With vdW-DF3-opt1, we obtain for In4Te3 (space group R-3m) a volume of 30.3 Å³/atom. In the lab, In4Te3 (Pnnm) shows a volume of 31.62 Å³/atom (diffraction).
With r2SCAN, we obtain for coesite (SiO2) (space group C2/c) a highest polar longitudinal frequency of 1264 cm-1.
Calculations on RbSb2 (space group C2/m, No. 12) with r2SCAN+rVV10 yield a shear modulus of 9.4 GPa, a Young's modulus of 24.0 GPa, a Poisson ratio of 0.28, a density of 4.55 g/cm³, a hydrostatic bulk modulus of 18.1 GPa and a universal anisotropy index of 1.0.
With HSE06+D3, we obtain for C26H8F4N4S2 (space group P21/c) a computed smallest direct gap of 0.758 eV and a hole mass (harmonic mean over directions) of 3.398 m_e.